Task: estimate the PBEsol+DMFT result for a (110) slab of CuRuNb in I4mm (6.8 Å thick film).
Answer: γ 5.814 mJ/(mol K²)

Q: What does r²SCAN+rVV10 give for Mo3KTe3 in P6_3/m?
A: The energy above the hull (EAH) is 0.0 meV per atom, the cohesive energy per atom is 4.35 eV/atom, the density of states at the Fermi energy is 0.12 per eV per atom, the Sommerfeld parameter γ from the bare DOS at E_F is 2.03 mJ/(mol K²), the density is 6.39 g/cc and the formation energy E_f calculated with spin–orbit coupling (SOC) is -0.566 eV/atom.

Task: estimate the r2SCAN result for Ga2NiZr in Cmcm.
Answer: energy above the hull (EAH) 0.0 meV per atom, cohesive energy per atom 4.65 eV/atom, density of states at the Fermi energy 0.48 per eV per atom, Sommerfeld parameter γ from the bare DOS at E_F 4.56 mJ/(mol K²) and density 7.86 g/cc

Task: estimate the r2SCAN result for Ir3Ce in R-3m.
Answer: energy above the hull (EAH) 0.0 meV per atom, cohesive energy per atom 6.99 eV/atom, density of states at the Fermi energy 0.76 per eV per atom, Sommerfeld parameter γ from the bare DOS at E_F 7.16 mJ/(mol K²), density 16.73 g/cc and formation energy E_f calculated with spin–orbit coupling (SOC) -0.664 eV/atom
As measured, Ir3Ce (R-3m) has a Sommerfeld coefficient of 21.68 mJ/(mol K²) (from the heat capacity, on a polycrystal).

Q: What does r2SCAN give for Sn2NbTi5 in I4/mmm?
A: The energy above the hull (EAH) is 82 meV per atom, the cohesive energy per atom is 4.82 eV/atom, the density of states at the Fermi energy is 0.75 per eV per atom, the Sommerfeld parameter γ from the bare DOS at E_F is 14.24 mJ/(mol K²), the density is 6.50 g/cc and the formation energy E_f calculated with spin–orbit coupling (SOC) is -0.269 eV/atom.

Q: What does r2SCAN give for CaAg4Ga2 in P42/mnm?
A: The energy above the hull (EAH) is 49 meV per atom, the cohesive energy per atom is 2.96 eV/atom, the density of states at the Fermi energy is 0.36 per eV per atom, the Sommerfeld parameter γ from the bare DOS at E_F is 6.02 mJ/(mol K²) and the density is 7.49 g/cc.

Q: What does r2SCAN give for Ca2Mg3Au2 in C2/m?
A: The energy above the hull (EAH) is 15 meV per atom, the cohesive energy per atom is 2.88 eV/atom, the density of states at the Fermi energy is 0.43 per eV per atom, the Sommerfeld parameter γ from the bare DOS at E_F is 7.14 mJ/(mol K²), the density is 5.46 g/cc and the formation energy E_f calculated with spin–orbit coupling (SOC) is -0.593 eV/atom.

Task: estimate the PBEsol+DMFT result for PdAu in Pmmn.
Answer: γ 1.576 mJ/(mol K²)

Task: estimate the r²SCAN+rVV10, quasi-harmonic to first order, at constant pressure, with the electrons' part, if any result for full-Heusler SnPd2Sc.
Answer: C_P (r²SCAN, T = 300 K) 101.2 J/(mol K)

Task: estimate the PBEsol+DMFT result for TiTaFeCo in F-43m.
Answer: γ 22.304 mJ/(mol K²)

Q: What does r2SCAN give for Remeika phase Co4Yb3Ge13?
A: The energy above the hull (EAH) is 56 meV per atom, the cohesive energy per atom is 4.04 eV/atom, the density of states at the Fermi energy is 0.60 per eV per atom, the Sommerfeld parameter γ from the bare DOS at E_F is 28.2 mJ/(mol K²), the density is 8.57 g/cc and the formation energy E_f calculated with spin–orbit coupling (SOC) is -0.280 eV/atom.

Q: What does r2SCAN give for Pd3NiZr3As4 in Pm?
A: The energy above the hull (EAH) is 24 meV per atom, the cohesive energy per atom is 5.04 eV/atom, the density of states at the Fermi energy is 0.12 per eV per atom, the Sommerfeld parameter γ from the bare DOS at E_F is 3.2 mJ/(mol K²) and the density is 8.13 g/cc.